According to PET-OMAD-S (machine-learned potential), chalcopyrite MgSiP2 in I-42d has a lowest q = 0 optical phonon frequency ν_opt (minus sign if imaginary) of 111.7 cm-1, an αV/3 (300 K) of 3.396 ppm/K, a Grüneisen parameter at 300 K of 0.440, an isobaric heat capacity Cp at T = 300 K of 83.64 J/(mol K) and a S(298.15 K) of 92.00 J/(mol K).
According to r²SCAN, AgCo2Al3 in P4/mmm has a lowest q = 0 optical phonon frequency ν_opt (minus sign if imaginary) of 75.66 cm-1, an αV/3 (300 K) of 10.81 ppm/K, a Grüneisen parameter at 300 K of 1.653, an isobaric heat capacity Cp at T = 300 K of 136.26 J/(mol K) and a S(298.15 K) of 154.08 J/(mol K).
According to r²SCAN, RhRuAl2 in Fm-3m has a lowest q = 0 optical phonon frequency ν_opt (minus sign if imaginary) of 223.9 cm-1, an αV/3 (300 K) of 7.381 ppm/K, a Grüneisen parameter at 300 K of 1.759, an isobaric heat capacity Cp at T = 300 K of 89.60 J/(mol K) and a S(298.15 K) of 94.76 J/(mol K).
At the PET-OMAD-S (machine-learned potential) level, Zr2N2O in I4/mmm shows a lowest q = 0 optical phonon frequency ν_opt (minus sign if imaginary) of 168.1 cm-1, an αV/3 (300 K) of 0.607 ppm/K, a Grüneisen parameter at 300 K of 0.154, an isobaric heat capacity Cp at T = 300 K of 94.05 J/(mol K) and a S(298.15 K) of 95.95 J/(mol K).
According to GGA-PBEsol, VMo in Cmmm has a lowest q = 0 optical phonon frequency ν_opt (minus sign if imaginary) of 236.1 cm-1, an αV/3 (300 K) of 6.033 ppm/K, a Grüneisen parameter at 300 K of 1.595, an isobaric heat capacity Cp at T = 300 K of 46.94 J/(mol K) and a S(298.15 K) of 52.76 J/(mol K).
At the r²SCAN level, MgScIrNi in F-43m shows a lowest q = 0 optical phonon frequency ν_opt (minus sign if imaginary) of 144.3 cm-1, an αV/3 (300 K) of 10.46 ppm/K, a Grüneisen parameter at 300 K of 1.704, an isobaric heat capacity Cp at T = 300 K of 94.44 J/(mol K) and a S(298.15 K) of 123.16 J/(mol K).
At the PET-OMAD-S (machine-learned potential) level, ZrPtSi in Pnma shows a lowest q = 0 optical phonon frequency ν_opt (minus sign if imaginary) of 83.05 cm-1, an αV/3 (300 K) of 8.606 ppm/K, a Grüneisen parameter at 300 K of 1.964, an isobaric heat capacity Cp at T = 300 K of 68.94 J/(mol K) and a S(298.15 K) of 89.40 J/(mol K).
At the r²SCAN level, Y6Al2C in Fm-3m shows a lowest q = 0 optical phonon frequency ν_opt (minus sign if imaginary) of 43.84 cm-1, an αV/3 (300 K) of 10.29 ppm/K, a Grüneisen parameter at 300 K of 1.230, an isobaric heat capacity Cp at T = 300 K of 214.65 J/(mol K) and a S(298.15 K) of 309.78 J/(mol K).
At the GGA-PBEsol level, B6N5P in Pmm2 shows a lowest q = 0 optical phonon frequency ν_opt (minus sign if imaginary) of 274.5 cm-1, an αV/3 (300 K) of 2.103 ppm/K, a Grüneisen parameter at 300 K of 0.813, an isobaric heat capacity Cp at T = 300 K of 120.6 J/(mol K) and a S(298.15 K) of 60.36 J/(mol K).
At the r²SCAN level, ZrHf2B6 in P6/mmm shows a lowest q = 0 optical phonon frequency ν_opt (minus sign if imaginary) of 177.5 cm-1, an αV/3 (300 K) of 4.886 ppm/K, a Grüneisen parameter at 300 K of 1.402, an isobaric heat capacity Cp at T = 300 K of 145.26 J/(mol K) and a S(298.15 K) of 118.89 J/(mol K).
According to PET-OMAD-S (machine-learned potential), BaMg2P2 in Fddd has a lowest q = 0 optical phonon frequency ν_opt (minus sign if imaginary) of 49.88 cm-1, an αV/3 (300 K) of 13.82 ppm/K, a Grüneisen parameter at 300 K of 1.368, an isobaric heat capacity Cp at T = 300 K of 115.55 J/(mol K) and a S(298.15 K) of 157.55 J/(mol K).
According to PET-OMAD-S (machine-learned potential), CuCNTe in R3m has a lowest q = 0 optical phonon frequency ν_opt (minus sign if imaginary) of 100.3 cm-1, an αV/3 (300 K) of 7.598 ppm/K, a basal-plane linear expansion coefficient α⊥ at 300 K of 19.39 ppm/K, a linear thermal expansivity along c at 300 K of -15.98 ppm/K, a Grüneisen parameter at 300 K of 0.575 and an isobaric heat capacity Cp at T = 300 K of 83.40 J/(mol K).
According to PET-OMAD-S (machine-learned potential), CaMg3 in Fm-3m has a lowest q = 0 optical phonon frequency ν_opt (minus sign if imaginary) of 169.3 cm-1, an αV/3 (300 K) of 26.67 ppm/K, a Grüneisen parameter at 300 K of 1.556, an isobaric heat capacity Cp at T = 300 K of 98.12 J/(mol K) and a S(298.15 K) of 137.24 J/(mol K).
At the GGA-PBEsol level, wurtzite magnesium monosulfide (MgS) in P63mc (initial structure: wurtzite) shows a lowest q = 0 optical phonon frequency ν_opt (minus sign if imaginary) of 85.30 cm-1, an αV/3 (300 K) of 3.934 ppm/K, a Grüneisen parameter at 300 K of 0.423, an isobaric heat capacity Cp at T = 300 K of 43.94 J/(mol K) and a S(298.15 K) of 52.18 J/(mol K). As measured, MgS (Fm-3m) has a heat capacity of 45.6 J/(mol K) (298.15 K, evaluated compilation) and a standard entropy of 50.3 J/(mol K) (298.15 K, evaluated compilation). As measured, MgS (cubic, Fm-3m) has a linear thermal expansion coefficient of 14.6 10⁻⁶/K.
At the r²SCAN level, CrN in P-6m2 shows a lowest q = 0 optical phonon frequency ν_opt (minus sign if imaginary) of 591.7 cm-1, an αV/3 (300 K) of 5.951 ppm/K, a basal-plane linear expansion coefficient α⊥ at 300 K of 6.662 ppm/K, a linear thermal expansivity along c at 300 K of 4.528 ppm/K, a Grüneisen parameter at 300 K of 1.909 and an isobaric heat capacity Cp at T = 300 K of 35.38 J/(mol K). In experiments on CrN (Fm-3m), the linear thermal expansion coefficient is 9.4 10⁻⁶/K (film, arc evaporation PVD coating) and the heat capacity is 47 J/(mol K) (294 K, approximate value).
At the r²SCAN level, CdP2 in Pna21 shows a lowest q = 0 optical phonon frequency ν_opt (minus sign if imaginary) of 57.61 cm-1, an αV/3 (300 K) of 6.399 ppm/K, a Grüneisen parameter at 300 K of 0.774, an isobaric heat capacity Cp at T = 300 K of 65.85 J/(mol K) and a S(298.15 K) of 88.14 J/(mol K). As measured, CdP2 (P43212) has a heat capacity of 68.19 J/(mol K) (300 K).
According to r²SCAN, BeCd3Se2Te2 in Cmm2 has a lowest q = 0 optical phonon frequency ν_opt (minus sign if imaginary) of 36.55 cm-1, an αV/3 (300 K) of 6.527 ppm/K, a Grüneisen parameter at 300 K of 0.720, an isobaric heat capacity Cp at T = 300 K of 188.80 J/(mol K) and a S(298.15 K) of 322.88 J/(mol K).
According to GGA-PBEsol, A15 Ti3Pd has a lowest q = 0 optical phonon frequency ν_opt (minus sign if imaginary) of 137.2 cm-1, an αV/3 (300 K) of 9.584 ppm/K, a Grüneisen parameter at 300 K of 1.677, an isobaric heat capacity Cp at T = 300 K of 98.40 J/(mol K) and a S(298.15 K) of 127.32 J/(mol K).
At the GGA-PBEsol level, Ba2CaSeO6 in Fm-3m shows a lowest q = 0 optical phonon frequency ν_opt (minus sign if imaginary) of 111.8 cm-1, an αV/3 (300 K) of 11.08 ppm/K, a Grüneisen parameter at 300 K of 1.681, an isobaric heat capacity Cp at T = 300 K of 202.6 J/(mol K) and a S(298.15 K) of 222.6 J/(mol K).
According to PET-OMAD-S (machine-learned potential), Ba2AuAs in Fm-3m has a lowest q = 0 optical phonon frequency ν_opt (minus sign if imaginary) of 53.72 cm-1, an αV/3 (300 K) of 20.49 ppm/K, a Grüneisen parameter at 300 K of 1.769, an isobaric heat capacity Cp at T = 300 K of 101.80 J/(mol K) and a S(298.15 K) of 214.12 J/(mol K).
According to GGA-PBEsol, TaVB4 in P6/mmm has a lowest q = 0 optical phonon frequency ν_opt (minus sign if imaginary) of 180.5 cm-1, an αV/3 (300 K) of 5.545 ppm/K, a Grüneisen parameter at 300 K of 1.609, an isobaric heat capacity Cp at T = 300 K of 96.36 J/(mol K) and a S(298.15 K) of 77.64 J/(mol K).
At the r²SCAN level, half-Heusler TiFeTe shows a lowest q = 0 optical phonon frequency ν_opt (minus sign if imaginary) of 235.1 cm-1, an αV/3 (300 K) of 7.970 ppm/K, a Grüneisen parameter at 300 K of 1.669, an isobaric heat capacity Cp at T = 300 K of 68.70 J/(mol K) and a S(298.15 K) of 79.98 J/(mol K).
At the GGA-PBEsol level, copper indium ditelluride (CuInTe2) in R3m shows a lowest q = 0 optical phonon frequency ν_opt (minus sign if imaginary) of 31.28 cm-1, an αV/3 (300 K) of 8.258 ppm/K, a basal-plane linear expansion coefficient α⊥ at 300 K of 8.134 ppm/K, a linear thermal expansivity along c at 300 K of 8.505 ppm/K, a Grüneisen parameter at 300 K of 0.889 and an isobaric heat capacity Cp at T = 300 K of 97.92 J/(mol K). As measured, CuInTe2 (I-42d) has a linear thermal expansion coefficient of 7.1 10⁻⁶/K and a linear thermal expansion coefficient of 9.29 10⁻⁶/K (300 K, quoted from Novikova). As measured, CuInTe2 (chalcopyrite, I-42d) has a linear thermal expansion coefficient of 7.1 10⁻⁶/K (300 K).
At the PET-OMAD-S (machine-learned potential) level, RhAl3 in Cmcm shows a lowest q = 0 optical phonon frequency ν_opt (minus sign if imaginary) of 125.0 cm-1, an αV/3 (300 K) of 12.16 ppm/K, a Grüneisen parameter at 300 K of 1.817, an isobaric heat capacity Cp at T = 300 K of 91.32 J/(mol K) and a S(298.15 K) of 106.52 J/(mol K).
At the r²SCAN level, BaHfN2 in P4/nmm shows a lowest q = 0 optical phonon frequency ν_opt (minus sign if imaginary) of 71.87 cm-1, an αV/3 (300 K) of 7.213 ppm/K, a Grüneisen parameter at 300 K of 1.261, an isobaric heat capacity Cp at T = 300 K of 82.60 J/(mol K) and a S(298.15 K) of 106.36 J/(mol K).
At the GGA-PBEsol level, PtIr in Pmmn shows a lowest q = 0 optical phonon frequency ν_opt (minus sign if imaginary) of 90.26 cm-1, an αV/3 (300 K) of 6.984 ppm/K, a Grüneisen parameter at 300 K of 2.475, an isobaric heat capacity Cp at T = 300 K of 50.40 J/(mol K) and a S(298.15 K) of 74.98 J/(mol K).
At the r²SCAN level, NbW in Cmme shows a lowest q = 0 optical phonon frequency ν_opt (minus sign if imaginary) of 98.88 cm-1, an αV/3 (300 K) of 5.471 ppm/K, a Grüneisen parameter at 300 K of 1.656, an isobaric heat capacity Cp at T = 300 K of 48.32 J/(mol K) and a S(298.15 K) of 64.16 J/(mol K).
According to r²SCAN, Sn3SiO8 in Cmmm has a lowest q = 0 optical phonon frequency ν_opt (minus sign if imaginary) of 133.7 cm-1, an αV/3 (300 K) of 3.706 ppm/K, a Grüneisen parameter at 300 K of 0.943, an isobaric heat capacity Cp at T = 300 K of 210.8 J/(mol K) and a S(298.15 K) of 181.7 J/(mol K).
At the GGA-PBEsol level, TiCuAl2 in P4/mmm shows a lowest q = 0 optical phonon frequency ν_opt (minus sign if imaginary) of 163.0 cm-1, an αV/3 (300 K) of 11.50 ppm/K, a Grüneisen parameter at 300 K of 1.651, an isobaric heat capacity Cp at T = 300 K of 91.84 J/(mol K) and a S(298.15 K) of 102.72 J/(mol K).
According to r²SCAN, La3GaO in Pm-3m has a lowest q = 0 optical phonon frequency ν_opt (minus sign if imaginary) of 80.98 cm-1, an αV/3 (300 K) of 11.26 ppm/K, a Grüneisen parameter at 300 K of 1.547, an isobaric heat capacity Cp at T = 300 K of 121.70 J/(mol K) and a S(298.15 K) of 205.25 J/(mol K).
At the PET-OMAD-S (machine-learned potential) level, copper indium selenide (CuInSe2) in P3m1 shows a lowest q = 0 optical phonon frequency ν_opt (minus sign if imaginary) of 34.75 cm-1, an αV/3 (300 K) of 8.917 ppm/K, a basal-plane linear expansion coefficient α⊥ at 300 K of 17.13 ppm/K, a linear thermal expansivity along c at 300 K of -7.505 ppm/K, a Grüneisen parameter at 300 K of 0.899 and an isobaric heat capacity Cp at T = 300 K of 96.52 J/(mol K). As measured, CuInSe2 (I-42d) has a linear thermal expansion coefficient of 6.6 10⁻⁶/K, a linear thermal expansion coefficient of 9.15 10⁻⁶/K (in the basal plane, 300 K, powder X-ray diffraction) and a linear thermal expansion coefficient of 7.89 10⁻⁶/K (along c, 273 K).
According to r²SCAN, WMoPt2 in Pmmm has a lowest q = 0 optical phonon frequency ν_opt (minus sign if imaginary) of 95.43 cm-1, an αV/3 (300 K) of 8.152 ppm/K, a Grüneisen parameter at 300 K of 2.827, an isobaric heat capacity Cp at T = 300 K of 99.96 J/(mol K) and a S(298.15 K) of 148.48 J/(mol K).